First-principles data

PBEsol gives BaLaCu2Sb2 [P-3m1] an elastic constant C33 of 84.54 GPa, an elastic constant C44 of 37.29 GPa, a direction-averaged ωp of 2.230 eV, a free-carrier plasma energy in the ab plane of 2.677 eV, a (ρλ)_avg over directions of 30.23 10⁻¹⁶ Ω m² and an in-plane ρλ product of 21.07 10⁻¹⁶ Ω m².

PBEsol predicts that Cs₂AlBr₅ [P4/mmm] has an elastic constant C33 of 37.45 GPa, an elastic constant C44 of 6.96 GPa, a Poisson's ratio (Hill) of 0.247, a longitudinal sound velocity vl (polycrystalline) of 2.306 km s⁻¹, a polycrystalline transverse sound velocity of 1.337 km s⁻¹ and a Debye temperature (elastic) of 132.4 K.

PBEsol gives Ti₆AgSb₂ [P6̄2m] an elastic constant C33 of 155.6 GPa, an elastic constant C44 of 71.29 GPa, a Poisson's ratio (Hill) of 0.310, a longitudinal sound velocity vl (polycrystalline) of 5.521 km s⁻¹, a polycrystalline transverse sound velocity of 2.898 km s⁻¹ and a Debye temperature (elastic) of 369.0 K.

HSE06+D3 gives TbB₄ [P4/mbm] an elastic constant C33 of 487 GPa, an elastic constant C44 of 132 GPa and an elastic constant C66 of 151 GPa.

LDA gives LiBS₂ [I4̄2d] an elastic constant C33 of 87.86 GPa, an elastic constant C44 of 60.14 GPa, a highest Γ-point phonon frequency of the simulation cell of 705.7 cm⁻¹, a median of the optical transition energies of 6.612 eV, a Poisson's ratio (Hill) of 0.292 and a longitudinal sound velocity vl (polycrystalline) of 7.330 km s⁻¹.

In experiments on CsPbCl3 (Pm-3m), the C44 is 5.04 GPa (by ultrasound). AM05 predicts that cubic CsPbCl3 [Pm-3m] has an elastic constant C33 of 50.9 GPa, an elastic constant C44 of 5.2 GPa and an elastic constant C66 of 5.2 GPa.

In experiments on CrB2 (P6/mmm), the C33 is 343.3 GPa (single crystal, 300 K, rectangular parallelepiped resonance), the C44 is 143.1 GPa (single crystal, 300 K, rectangular parallelepiped resonance) and the C66 is 233.2 GPa (single crystal, 300 K, rectangular parallelepiped resonance). revPBE gives AlB2-type CrB₂ an elastic constant C33 of 403 GPa, an elastic constant C44 of 144 GPa and an elastic constant C66 of 227 GPa.

r²SCAN0 gives YAl2 [Fd-3m] an elastic constant C33 of 202 GPa, an elastic constant C44 of 73.8 GPa and an elastic constant C66 of 73.8 GPa.

PBEsol gives Pt5Li [P4/mmm] an elastic constant C33 of 119.7 GPa, an elastic constant C44 of 79.36 GPa, a Poisson's ratio (Hill) of 0.302, a longitudinal sound velocity vl (polycrystalline) of 3.467 km s⁻¹, a polycrystalline transverse sound velocity of 1.846 km s⁻¹ and a Debye temperature (elastic) of 252.0 K.

OFR2 predicts that η-TiNi₃ has an elastic constant C33 of 403 GPa, an elastic constant C44 of 94.4 GPa and an elastic constant C66 of 112 GPa.

rev-vdW-DF2 predicts that Li₂SnBr₆ [P3̄1m] has an elastic constant C33 of 22.12 GPa, an elastic constant C44 of 3.51 GPa and a Poisson's ratio (Hill) of 0.272.

PBEsol gives ordered Ga₀.₅Al₀.₅P₀.₂₅Sb₀.₇₅ [R3m] an elastic constant C33 of 115.8 GPa, an elastic constant C44 of 28.24 GPa, a Poisson's ratio (Hill) of 0.271, a calculated Vickers hardness (empirical relation) of 4.645 GPa, a longitudinal sound velocity vl (polycrystalline) of 4.624 km s⁻¹ and a polycrystalline transverse sound velocity of 2.591 km s⁻¹.

r²SCAN+D3 gives WB4 [P63/mmc] an elastic constant C33 of 1037 GPa, an elastic constant C44 of 182 GPa and an elastic constant C66 of 236 GPa.

When Sc (P63/mmc) is measured, the C33 is 107 GPa (hexagonal, single crystal, 298 K), the C44 is 27.2 GPa (α, close-packed hexagonal, single crystal, 300 K) and the C66 is 29.8 GPa (hcp, 300 K). PBEsol gives hcp Sc [P63/mmc] an elastic constant C33 of 107 GPa, an elastic constant C44 of 32.5 GPa and an elastic constant C66 of 34.2 GPa.

Measurements on Bi12TiO20 (I23) find a C44 of 24 GPa (295 K). revPBE+D3 gives sillenite Bi₁₂TiO₂₀ an elastic constant C33 of 126 GPa, an elastic constant C44 of 26.3 GPa and an elastic constant C66 of 26.3 GPa.

r²SCAN+D4 gives 312 MAX phase Ti₃GeC₂ an elastic constant C33 of 357 GPa, an elastic constant C44 of 143 GPa and an elastic constant C66 of 142 GPa.

rVV10 predicts that Ge₃SSe₅ [P3m1] has an elastic constant C33 of 30.90 GPa, an elastic constant C44 of 7.80 GPa and a Poisson's ratio (Hill) of 0.320.

r²SCAN+D3 predicts that CaB3O3(OH)5·4H2O [P21/c] has an elastic constant C33 of 55.9 GPa, an elastic constant C44 of 22.2 GPa and an elastic constant C66 of 14.2 GPa.

RPBE gives skutterudite CoP₃ an elastic constant C33 of 300 GPa, an elastic constant C44 of 109 GPa and an elastic constant C66 of 109 GPa.

PBE0 gives CeNiC₂ [Amm2] an elastic constant C33 of 282 GPa, an elastic constant C44 of 128 GPa and an elastic constant C66 of 81.3 GPa.

PBEsol gives Zr₂PdAg₃In₂ [P4̄m2] an elastic constant C33 of 139.4 GPa, an elastic constant C44 of 73.17 GPa, a Poisson's ratio (Hill) of 0.386, a longitudinal sound velocity vl (polycrystalline) of 4.254 km s⁻¹, a polycrystalline transverse sound velocity of 1.835 km s⁻¹ and a Debye temperature (elastic) of 233.8 K.

PBEsol predicts that V₅TaIr₂ [P4̄m2] has an elastic constant C33 of 468.7 GPa, an elastic constant C44 of 104.8 GPa, a Poisson's ratio (Hill) of 0.287, a longitudinal sound velocity vl (polycrystalline) of 5.901 km s⁻¹, a polycrystalline transverse sound velocity of 3.228 km s⁻¹ and a Debye temperature (elastic) of 446.0 K.

PBEsol+D3 gives K₂GeCl₆ [I4/m] (remark: doubtful) an elastic constant C33 of 31.89 GPa, an elastic constant C44 of 14.68 GPa, a Poisson's ratio (Hill) of 0.281, a longitudinal sound velocity vl (polycrystalline) of 3.712 km s⁻¹, a polycrystalline transverse sound velocity of 2.048 km s⁻¹ and a Debye temperature (elastic) of 232.5 K.